Computed values

| Crystal | Space group | System | Method | Remark | Result | experiment |
|---|---|---|---|---|---|---|
| PuCu3Cs2Cl12 | C2/m | - | r2SCAN+U+rVV10 | - | site moments (Pu) 3.86 μB | - |
| MgSc3O | Pm-3m | - | SevenNet-l3i5 (machine-learned potential) | - | longitudinal speed of sound in a polycrystal 6.836 km/s; transverse speed of sound in a polycrystal 3.400 km/s; elastic Debye temperature 433.1 K | - |
| HfTi3C4 | Cmmm | -3% biaxial strain in the (001) plane, other dimensions held | GGA-PBEsol | - | density of states within about 0.2 eV of the Fermi level 0.147 states/eV per atom; energy relative to the unstrained cell 41.55 meV/atom; mean in-plane stress, positive in tension -22.22 GPa | - |
| Mn2Bi3Sb3O14 | R-3m | - | r2SCAN+U | has imaginary modes | most imaginary phonon frequency -64 cm-1; highest phonon frequency 790 cm-1 | - |
| W4ZrHf | F-43m | - | r²SCAN | - | volume 18.3 Å³ per atom | - |
| Sn2In4Mg3 | C2/c | - | r²SCAN | - | states at Fermi level with spin-orbit coupling 0.38 per eV per atom | - |
| SnAl2HgAs4 | I-4 | temperature: 300, grain: 50 | Boltzmann equation in PET-MAD, on a structure that the potential relaxed and DFT didn't | - | share of the lattice thermal conductivity that is tunnelling between modes at 300 K by the Boltzmann equation in a learned potential 1.06 %; share of the heat-carrying phonons' scattering that is by four-phonon collisions at 300 K by the Boltzmann equation in a learned potential 18.1 %; free path beyond which half of the heat is carried at 300 K by the Boltzmann equation in a learned potential 124.0 nm; lattice thermal conductivity along a at 300 K by the Boltzmann equation in a learned potential 6.01 W/(m K); lattice thermal conductivity along b at 300 K by the Boltzmann equation in a learned potential 6.01 W/(m K); lattice thermal conductivity along c at 300 K by the Boltzmann equation in a learned potential 4.85 W/(m K) | - |
| Cd4TeS3 | R3m | negative charge carriers (e⁻) | HSE06 + spin-orbit coupling | - | Seebeck coefficient at 300 K (doping 1e+18 per cm³) -249 μV/K; Seebeck coefficient at 300 K (doping 1e+19 per cm³) -93 μV/K; Seebeck coefficient at 300 K (doping 1e+20 per cm³) -26 μV/K | - |
| FeRu2(CO)6Cl6·8H2O | P-1 | - | r2SCAN+U+rVV10 | - | electron mass (at 13° from a) 7.8 m_e; electron mass (at 13° from the normal to the ac plane) 22 m_e | - |
| SnLa4GeTe2 | P2/m | - | r2SCAN+rVV10 | - | states at the Fermi level per eV per atom of its element (La 5d) 0.11; states at the Fermi level per eV per atom of its element (La 4f) 0.023; states at the Fermi level per eV per atom of its element (Sn 5s) 0.00; states at the Fermi level per eV per atom of its element (Sn 5p) 0.21; states at the Fermi level per eV per atom of its element (Ge 4s) 0.00; states at the Fermi level per eV per atom of its element (Ge 4p) 0.12 | - |
| MgCu2Se2 | R-3m | negative charge carriers (e⁻) | r2SCAN + spin-orbit coupling | The undoped crystal's own electrons and holes change the coefficient by 10 μV/K or more up to 10¹⁸ per cm³ at 900 K, and the second set's often at heavier doping and lower temperature too. Those values hang on the gap, and on giving electrons and holes the same relaxation time. r2SCAN usually makes a gap too narrow. HSE06 gives these bands a gap of 1.27 eV | Seebeck coefficient at 600 K (doping 1e+18 per cm³) -295 μV/K; Seebeck coefficient at 600 K (doping 1e+19 per cm³) -127 μV/K | - |
| Sn5Mn9Nb4TaTi | I-4 | double counting: fixed, bands: r2scan, kelvin: 600 | r2SCAN+DMFT at 600 K with a fixed double counting | - | magnetic ions' share of the states at the poorer edge of the gap by DMFT, taken as 0 if there is no gap or a wide band sets it 0.00 % | - |
| AlIrZr | Pnma | - | r²SCAN | - | energy of formation -1.02 eV per atom | - |
| In4Cu3Sr8N5 | Immm | - | r²SCAN | - | electrons per atom (filled shells, Cu 3d) 9.5; band centre from the Fermi level (filled shells, Cu 3d) -3.17 eV; electrons per atom (filled shells, In 5s) 1.4; band centre from the Fermi level (filled shells, In 5s) -4.90 eV; electrons per atom (filled shells, In 5p) 2.3; band centre from the Fermi level (filled shells, In 5p) -2.24 eV | - |
| C8H10P2 | P21/c | - | M06-SX | - | theoretical band gap 4.86 eV | - |
| C4H8CuN2O6 | P21/c | - | r2SCAN+U+rVV10 | - | volume 10.3 Å³ per atom | volume 10.68 Å³/atom (298 K, diffraction) |
| Zr4CuSe4S4 | F-43m | - | r²SCAN | - | bulk modulus 64 GPa | - |
| Ga2IrSc | Cmcm | +1.5% uniaxial strain along [010] | r²SCAN | - | lowest optical phonon at the zone centre (negative if imaginary) 64.88 cm⁻¹ | - |
| InTl3P2As2 | C2 | - | PET-OMAD-S (machine-learned potential) | - | bulk modulus 51 GPa | - |
| PaPtRbS3 | Cmcm | - | r2SCAN+rVV10 | - | energy above hull 10 meV/atom; cohesive energy 5.35 eV/atom; density 6.97 g/cm³; formation energy with spin-orbit coupling -1.503 eV/atom | - |
| CrLa6O12 | R-3 | negative charge carriers (e⁻) | r2SCAN + spin-orbit coupling | The undoped crystal's own electrons and holes change the coefficient by 10 μV/K or more up to 10¹⁸ per cm³ at 600 K and up to 10²⁰ at 900 K, and the second set's often at heavier doping and lower temperature too. Those values, of which some even have their sign reversed, hang on the gap, and on giving electrons and holes the same relaxation time. r2SCAN usually makes a gap too narrow. HSE06 gives these bands a gap of 2.03 eV; The electrons are so heavy that they may hop rather than move in bands, which the calculation assumes | Seebeck coefficient at 600 K (doping 1e+18 per cm³) -784 μV/K; Seebeck coefficient at 600 K (doping 1e+19 per cm³) -617 μV/K; Seebeck coefficient at 600 K (doping 1e+20 per cm³) -419 μV/K; Seebeck coefficient at 600 K (doping 1e+21 per cm³) -218 μV/K | - |
| scheelite-type VLuO4 | I41/a | - | HSE | - | theoretical smallest direct gap 4.177 eV | VLuO4 (I41/amd): band gap 3.79 eV (normal-incidence reflectance maximum) |
| K(O2)F2 | C2/m | - | r2SCAN+rVV10 | - | hole density of states mass 18 m_e; effective density of valence states at 300 K 1.9e+21 per cm³; distance to the next valence band of its spin 0.03 eV | - |
| Ga2RhSc2 | C2/m | - | r²SCAN | - | electrons per atom (filled shells, Sc 3d) 1.7; band centre from the Fermi level (filled shells, Sc 3d) -1.77 eV; electrons per atom (filled shells, Rh 4d) 8.4; band centre from the Fermi level (filled shells, Rh 4d) -2.69 eV; electrons per atom (filled shells, Ga 4s) 1.2; band centre from the Fermi level (filled shells, Ga 4s) -6.63 eV | - |